Calculated properties

DFT-HSE06 run on Zn2VSe2S2 [P-4, #81], 2/2 superlattice finished: magnetic moment = 0.14 Bohr magnetons per atom
r²SCAN+U run on K4AcNp3O12 [C2/m, #12] finished: magnetic moment = 0.00 Bohr magnetons per atom
r²SCAN+U run on Cs3FeO3 [P21/c] finished: magnetic moment = 0.00 Bohr magnetons per atom
DFT-r2SCAN run on ZrTa2Mn3 [P4/mmm] finished: magnetic moment = 0.06 Bohr magnetons per atom
DFT-HSE06 run on RhPt2Zn (11-20) surface [R-3m, #166], 9.6 Å slab finished: magnetic moment = 0.44 Bohr magnetons per atom
r²SCAN+U+rVV10 run on Cs3TlMn2I8 [P-3m1] finished: magnetic moment = 0.00 Bohr magnetons per atom
r²SCAN+rVV10 run on VTe4 [P4/mcc, #124] finished: magnetic moment = 0.00 Bohr magnetons per atom
DFT-r2SCAN run on Ni2RuAl2Te [P4/nmm, #129] finished: magnetic moment = 0.00 Bohr magnetons per atom
DFT-r2SCAN run on cubic SrTiO3 [Pm-3m, #221] finished: magnetic moment = 0.00 Bohr magnetons per atom
DFT-r2SCAN run on Mn5Co6Si [Immm, #71] finished: magnetic moment = 1.75 Bohr magnetons per atom
rMGGAC run on Mn2FeSn [F-43m, #216] (remark: doubtful) finished: magnetic moment = 0.33 Bohr magnetons per atom; vs measured: Mn2FeSn (alloy, P63/mmc): saturation moment per atom 1.045 μB (5 K, neutron powder diffraction)
DFT-PBEsol run on MnBSbO [Pmc2_1, #26] finished: magnetic moment = 0.00 Bohr magnetons per atom
DFT-r2SCAN run on Ti2Cr2C3 [C2/m, #12] finished: magnetic moment = 0.00 Bohr magnetons per atom
DFT-r2SCAN run on Y5Si2Se2 [Cmce, #64] finished: magnetic moment = 0.21 Bohr magnetons per atom
DFT-r2SCAN run on K2SrPuO4 [P2/m, #10] finished: magnetic moment = 0.00 Bohr magnetons per atom
DFT-PBEsol run on TiAg [Pm-3m, #221] finished: magnetic moment = 0.48 Bohr magnetons per atom
DFT-r2SCAN run on CaTiVCo2Sb3 [P3m1, #156] finished: magnetic moment = 0.00 Bohr magnetons per atom
DFT-HSE06 run on BiMnF6 [R-3, #148] finished: magnetic moment = 0.50 Bohr magnetons per atom
DFT-r2SCAN run on FeCo3 [Pmmn], at 7.5 GPa finished: magnetic moment = 1.12 Bohr magnetons per atom
DFT-r2SCAN run on NiPd4Au3 [I4/mmm, #139] finished: magnetic moment = 0.21 Bohr magnetons per atom
DFT-r2SCAN run on EuAu2 [Imma, #74] finished: magnetic moment = 2.35 Bohr magnetons per atom
OFR2 run on MnRh2TeO8 [P2/m, #10] finished: magnetic moment = 0.25 Bohr magnetons per atom
DFT-r2SCAN run on Ba5CaGa2N6 [P1, #1] finished: magnetic moment = 0.00 Bohr magnetons per atom
DFT-r2SCAN run on 6H-BaFeO3 [P6_3/mmc, #194] finished: magnetic moment = 0.67 Bohr magnetons per atom; vs measured: BaFeO3 (cubic perovskite, Pm-3m): saturation moment per atom 0.7 μB (powder, in a saturating field, magnetisation)
r²SCAN+D3(BJ) run on VPtSe3Te [Pm, #6], nanosheet, number of layers: 2 finished: magnetic moment = 0.17 Bohr magnetons per atom
DFT-HSE06 run on Ni4Au2Ag3 [C2/m, #12], at the lattice parameters of Pd4Au2Ag3 (remark: doubtful: the cell isn't fully relaxed) finished: magnetic moment = 0.45 Bohr magnetons per atom
DFT-r2SCAN run on Li6CuB4O10 [P-1, #2] finished: magnetic moment = 0.05 Bohr magnetons per atom
r²SCAN+rVV10 run on BaHfSeS2 [Pnma, #62] finished: magnetic moment = 0.00 Bohr magnetons per atom
r²SCAN+rVV10 run on α-NiMoO4 finished: magnetic moment = 0.00 Bohr magnetons per atom
HSEsol run on FeNi5 [P4/mmm, #123], biaxial ε∥ = +2%, (001) plane finished: magnetic moment = 1.14 Bohr magnetons per atom
r²SCAN+D4 run on Pt2Te3 [R-3m] finished: magnetic moment = 0.00 Bohr magnetons per atom
r²SCAN+U run on MnSe2O5 [Pbcn] finished: magnetic moment = 0.00 Bohr magnetons per atom